DFT results

| Formula | Space group | System | Functional | Remark | Result | experiment |
|---|---|---|---|---|---|---|
| defect chalcopyrite ZnGa2Se4 | I-4 | - | r2SCAN | without LO-TO splitting | highest Γ-point phonon frequency 254 cm⁻¹ | highest zone-centre phonon 259 cm⁻¹ (room-temperature Raman) |
| MoCr | Imma, orthorhombic | - | r2SCAN | - | imaginary part of the interband dielectric function at 3 eV 28; imaginary part of the interband dielectric function at 5 eV 15 | - |
| CaPb2S3 | P-3m1 | - | HSE06 | - | volume per atom 25.6 Å³/atom | - |
| Fd-3m YPt2(100) on P42/mbc PdSe(001) | - | - | r²SCAN+rVV10 | - | d_min (film–substrate) 2.55 Å; interfacial dipole -1.77 eV | - |
| Mn6SiB2 | Immm, orthorhombic | - | r2SCAN | - | elastic stiffness constant C11 224 GPa; elastic stiffness constant C12 82.0 GPa; elastic stiffness constant C13 69.5 GPa; elastic stiffness constant C22 262 GPa; elastic stiffness constant C23 98.2 GPa; elastic stiffness constant C33 351 GPa | - |
| Co | P4132, cubic | - | r2SCAN | - | Co 3d contribution to N(E_F) in states per eV per Co atom 0.63 | - |
| SrPtGe3 | I4mm, tetragonal | - | r2SCAN | - | lightness (L*) 75; a* value 4; CIELAB b* (+ yellow, − blue) -1; colour coordinate C* (CIELAB) 4 | - |
| Bi2In4S9 | P-3c1, trigonal | H interstitial | r²SCAN with HSE06 band edges | - | (+/−) charge transition level above the VBM 1.54 eV; (+/−) charge transition level below the CBM 0.41 eV | - |